First-principles data

When FeHf$_2$PtSb$_2$ (space group I$\bar{4}$2d) (at a temperature of 600 K) is calculated with r2SCAN, the cubic forces at classical thermal displacements percent of harmonic is 17, the four phonon percent of heat carrying phonons scattering is 5 and the tunnelling percent of conductivity is 5.
When BaSrMg2P2H2 (space group P3m1) (1 + 1 superlattice) is calculated with TASK, the mean electron mass is 0.48 electron masses.
We ran r2SCAN on a (101) slab of CoPd$_2$Pt (space group P4mm) (Co termination above Pt and, on the other side, Pd termination above Pd and Pt) and found that its mean surface energy is 1.82 J/m² and its mean tensile surface stress averaged over directions is 1.6 N/m.
We ran r2SCAN on CdMgSe$_3$Zn (space group Imm2) and found that its hole mass (harmonic mean over directions) is 0.391 m_e.
We ran r2SCAN on RhSSn (space group P2$_1$/c) and found that its electronic permittivity is 23.0, its ionic permittivity is 10.9, its refractive index is 4.79, its birefringence is 0.292, its reflectance below the gap is 0.429 and its electronic polarisability is 11.8 Å³ per formula unit.
We ran r2SCAN+rVV10 on GeTa$_2$Te$_6$ (space group C2/m) and found that its volume is 27.0 Å³ per atom.
We ran PET-OMat-S (machine-learned potential) on FeMnPtTi (space group F$\bar{4}$3m) and found that its energy of formation is -0.42 eV per atom.
We ran r2SCAN on MgO$_5$SnSr$_2$ (space group Cmc2$_1$) and found that its shear modulus is 49.1 GPa, its Young's modulus is 119 GPa, its Poisson ratio is 0.21, its density is 5.33 g/cm³, its hydrostatic bulk modulus is 59.8 GPa and its universal anisotropy index is 2.0.
When CrGaO$_6$Te (space group P4$_2$nm) is calculated with r2SCAN+U and HSE06 (remark: signs depend on the cell's orientation), the piezoelectric stress coefficient (e15) is 0.04 C/m², the piezoelectric stress coefficient (e31) is 0.04 C/m² and the piezoelectric stress coefficient (e33) is -0.05 C/m².
When B$_6$Ta$_2$V (space group P6/mmm) is calculated with r2SCAN, the nearest neighbours (B–B) is 1.74 Å, the nearest neighbours (V–B) is 2.39 Å and the nearest neighbours (Ta–B) is 2.41 Å.
When HfO$_8$TaTiZr (space group P2) is calculated with r2SCAN, the largest spin moment on one atom is 0.823 μB and the energy of mixing from Hf2TaTiO8 and Zr2TaTiO8 in the C222 structure is 0.659 meV/atom.
When a Ga$_{Zn}$-Sn$_{In}$ pair in IGZO (space group P2/m) (long-range-ordered alloy) is calculated with HSE06, the net spin moment (charge +2) is 0 μB.
When aeschynite-type calcium metatantalate is calculated with r2SCAN, the electron mass (along b) is 0.87 m_e, the electron mass (along a) is 1.5 m_e and the electron mass (along c) is 7.2 m_e.
We ran r2SCAN+rVV10 with HSE06 band edges on hexagonal CdSe(10$\bar{1}$0) on top of cubic LaP(100) and found that its valence offset (film less substrate) is -0.97 eV and its conduction offset (film less substrate) is 0.41 eV.
We ran r2SCAN + spin-orbit coupling on B$_4$CrY (space group Pbam) and found that its magnetic anisotropy constant is 0.015 MJ/m³ and its magnetic anisotropy energy is 0.0056 meV per magnetic atom.
We ran r2SCAN on B2 RhYb and found that its magnetisation is 0.18 T and its spin polarisation at Fermi level is -82 %.
When AlFeGa (space group P4$_2$/mmc) is calculated with r2SCAN (remark: not the ground state), the energy of formation is -0.17 eV per atom.
We ran GAM on Cu2ZnSnSe4 (space group I-42m) and found that its computed widest gap near the Fermi level is 0.357 eV and its computed gap between filled and empty levels is 0.000 eV. In experiments on Cu2ZnSnSe4 (I-4), the band gap is 0.98 eV (powder, diffuse reflectance).
When F$_6$TiW (space group P$\bar{1}$) is calculated with r2SCAN+U, the volume is 13.9 Å³ per atom.
When ordered Hf$_{0.5}$Ti$_{0.5}$In (space group P4/mmm) is calculated with r2SCAN, the permittivity at 633 nm (ε1) is 1.1 and the permittivity at 633 nm (ε2) is 18.
When Na$_2$O$_6$PuTl$_3$ (space group C2/m) is calculated with r2SCAN, the mean electron mass is 3.10 electron masses.
We ran HSE06 on Na$_{15}$Sn$_4$ (space group I$\bar{4}$3d) and found that its computed band gap is 0.00 eV.
When O$_{13}$P$_3$W$_2$ (space group P$\bar{1}$) is calculated with r2SCAN+U, the electron density of states mass is 13 m_e, the effective density of conduction states at 300 K is 1.2e+21 per cm³, the distance to the next conduction band of its spin is 0.08 eV, the distance to the conduction bottom of the other spin is 0.01 eV, the hole mass is 8.1 m_e and the hole density of states mass is 6.3 m_e.
We ran MACE-MPA-0+D3(BJ) (machine-learned potential) on F$_3$Na$_3$O$_3$Te (space group R3) (at a pressure of 3 GPa) and found that its lowest optical phonon at the zone centre (negative if imaginary) is 131.8 cm⁻¹.